Calculated properties

Crystal, Space group, Case, Method, Remark, Calculated band gap [eV], measured
Np3YK4O12, C2/m, -, r2SCAN+U, -, 1.6, -
NaB3C2N2, P-6, -, DFT-r2SCAN, -, 1.9, -
InAl2BNP3, Cm, -, SCAN0, -, 1.5, -
Ba4Pd3PtTe4, C2, -, HISS, -, 1.1, -
(11-20) Pt3Rh surface, R-3m, 8.2 Å film, r2SCAN+SOC, -, 0.0, -
Ga2BP3, Cmc21, -, DFT (LDA), -, 1.1, -
ZnMg4S2TeSe2, Cm, -, DD-r2SCANH, -, 3.4, -
Y4CON2, I4/mmm, -, DFT-HSE06, -, 0.0, -
SnHfS4, P-3m1, +0.5% biaxial strain in the (0001) plane, DFT (LDA), -, 0.7, -
RhCdAgF6, P42nm, -, DFT-r2SCAN, -, 1.7, -
HfV8Mo2W, P3m1, at 10 GPa, SCAN, -, 0.0, -
InBiS, C2/m, -, r2SCAN+rVV10, -, 0.7, -
RuCoBa2O6, I4/mmm, -, DFT-HSE06, -, 1.6, -
GeO2, Pbca, -, DFT-HSE06, -, 4.2, "GeO2 (rutile, P42/mnm): band gap 4.68 eV (10 K, optical absorption)"
Sr4AsBiO, I4mm, on the lattice of Sr4PBiO, HISS, -, 1.9, -
Zn3Ca4Ge, R-3m, -, DFT-r2SCAN, -, 0.0, -
Ga4Ir2Sr3, C2/m, -, DFT-HSE06, -, 0.0, -
Ni2La3N6, I4/mmm, at 6 GPa, vdW-DF-C09, -, 0.0, -
GeSi7, P-4m2, -3% uniaxial strain along [001], DFT-HSE06, -, 0.7, -
TbK3F6, P21/c, -, DFT-HSE06, 4f levels left out, 8.7, -
CdMgAs4, F222, -, QSGW, -, 1.8, -
C2H4LiN5O6, C2/c, -, DFT-HSE06, -, 4.1, -
SnSr6O8, Fm-3m, -, r2SCANh, -, 3.7, -
PaCo2LaO6, R-3, -, DFT-HSE06, -, 4.0, -